Calculated properties

vdW-DF3-opt2 predicts that zinc-blende SiGe (space group F-43m) (+4.5% shear strain between [001] and [110]) has a calculated smallest direct gap of 1.040 eV.

r2SCAN predicts that cubic PtV$_{6}$Si (space group Pm-3) has a unscreened plasma energy of free electrons of 2.76 eV, a lowest plasmon of 17.75 eV, a plasmonic quality −ε1/ε2 at 633 nm of 0.38, a sunlight absorbed by an opaque piece of 34 %, a daylight through a 10 nm film of 13 % and a mean interband ε2 from 800 to 2500 nm of 55.

r2SCAN gives the (100) surface plane of monoclinic Cu$_{8}$O$_{7}$ (space group Cm) (O termination above 4 Cu and, on the other side, 2 O termination above 3 Cu) a mean surface energy of 0.89 J/m² and a mean tensile surface stress averaged over directions of 1.0 N/m.

r2SCAN gives orthorhombic Ta$_{3}$SiC (space group Cmcm) an elastic constant (C44) of 130 GPa, an elastic constant (C55) of 158 GPa and an elastic constant (C66) of 178 GPa.

PET-OMat-S (machine-learned potential) gives cubic Cu$_{3}$AsS$_{4}$ (space group P-43m) (uniaxially strained by -1% along [110]) a volume of 18.6 Å³/atom. When unstrained Cu3AsS4 (Pmn21) is measured, the volume is 18.46 Å³/atom (diffraction).

r²SCAN+rVV10 predicts that CdI2-type palladium ditelluride has an exfoliation energy of 39.21 meV/Å².

r²SCAN with HSE06 band edges predicts that Sr on Ba's site in BaSr4Au2O8 (space group I4/mmm) (in the growth that favours it most) (remark: Its formation energy is below zero at every Fermi level, so either the crystal takes up this defect in bulk, or a competing phase that would limit it isn't listed) has a formation energy with Fermi level at valence band top (charge 0) of -0.11 eV.

r2SCAN predicts that orthorhombic Sn$_{2}$La$_{6}$Si (space group Amm2) has a plasma frequency of 1.98 eV, a rms Fermi velocity of 2.62 ×10⁵ m/s, a resistivity times mean free path of 34.9 ×10⁻¹⁶ Ω m² and a spin polarisation of current of 5 %.

r²SCAN + spin-orbit coupling predicts that Ti2MnGe2 (space group P4/mbm) has a magnetic anisotropy constant of 0.27 MJ/m³, a magnetic anisotropy energy of 0.13 meV per magnetic atom, a magnetic anisotropy field of 2.1 T, a magnetic hardness parameter of 1.80, a bound on the energy product of 21 kJ/m³ and a spin magnetisation of 0.32 T.

r2SCAN predicts that tetragonal In$_{2}$ZnLa$_{3}$ (space group P4/mmm) (under biaxial strain of +1.5% in the (001) plane) has a volume of 29.8 Å³/atom.

PBEsol predicts that Sc2FeGa4Sn2 (space group I4/mmm) (+0.75% biaxial strain in the (001) plane) (remark: doubtful) has a density of states within about 0.2 eV of the Fermi level of 0.266 states/eV per atom.

r2SCAN gives monoclinic Ba$_{3}$B$_{6}$O$_{13}$H$_{2}$ (space group Pc) a largest Pockels coefficient of 1.24 pm/V, a largest n3r of 5.90 pm/V and a largest n3r over the permittivity along the field of 0.71 pm/V.

r²SCAN+rVV10 gives rhombohedral BeB$_{12}$N$_{2}$ (space group R-3m) a volume of 7.2 Å³/atom.

r²SCAN+rVV10 gives trigonal Mg$_{2}$CaCs$_{3}$Cl$_{9}$ (space group P-3m1) an energy above hull of 6 meV/atom, a cohesive energy of 3.79 eV/atom and a density of 3.28 g/cm³.

r2SCAN predicts that orthorhombic Ni$_{5}$LaP$_{2}$ (space group Immm) has an absorption of a small sphere in water (400 to 700 nm) of 19 μm²/μm³ and an absorption of a small sphere in water (700 to 1350 nm) of 6.3 μm²/μm³.

r²SCAN+rVV10 gives rhombohedral ordered In$_{0.5}$Al$_{0.5}$Sb (space group R3m) a highest phonon frequency of 323 cm-1, a highest longitudinal phonon frequency at gamma of 323 cm-1, a mean phonon frequency of 157 cm-1, a Debye temperature of the mean phonon frequency of 301 K, a widest phonon gap of 80 cm-1 and a zero point energy of 29.2 meV/atom.

LDA predicts that rhombohedral barium hexafluoronickelate(IV) (BaNiF$_{6}$) (space group R-3m) (under biaxial strain of +4.5% in the (0001) plane) (remark: doubtful) has a mean electron mass of 1.93 m_e.

r²SCAN+rVV10 predicts that HfSn2Se6 (space group C2/m) has a calculated smallest direct gap of 0.713 eV.

r2SCAN predicts that Sr6GaRu2O12 (space group C2/m) (at 300 K) has a frequency below which heat is carried in 100 nm grains (50%) of 71 cm-1 and a frequency below which heat is carried in 100 nm grains (90%) of 227 cm-1.

r2SCAN predicts that tetragonal BiInPt$_{5}$ (space group P4/mmm) has a states at the Fermi level of 0.32 per eV per atom.

r²SCAN+U gives K3CaPu2O9 (space group Cm) an other spins edge below the valence band top of 0.78 eV and an other spins edge above the conduction band bottom of 0.15 eV.

r²SCAN+rVV10 predicts that LaUO2I2 (space group P4mm) has a field gradient Vzz (La) of 9.32 ×10²¹ V/m², a field gradient's asymmetry (La) of 0.19, a quadrupole coupling size (La) of 46.4 MHz, a highest NQR line (La) of 9.91 MHz, a field gradient Vzz (O) of -0.84 ×10²¹ V/m² and a field gradient's asymmetry (O) of 0.09.

r²SCAN with HSE06 band edges predicts that Pd vacancy in La2Pd2O5 (space group P42/m) (remark: further charges may be stable) has an emission width at 300 K (electron capture at charge -1) of 0.43 eV.

r2SCAN gives Sc3Rh5Si2 (space group P4/mbm) (remark: metallic, and in good metals electrons carry most of the heat) a bulk over shear modulus of 1.99, a longitudinal sound speed of 6.14 km/s, a transverse sound speed of 3.37 km/s, a mean sound speed of 3.75 km/s, a Debye temperature of 448 K and a minimum lattice thermal conductivity of 1.1 W/(m K).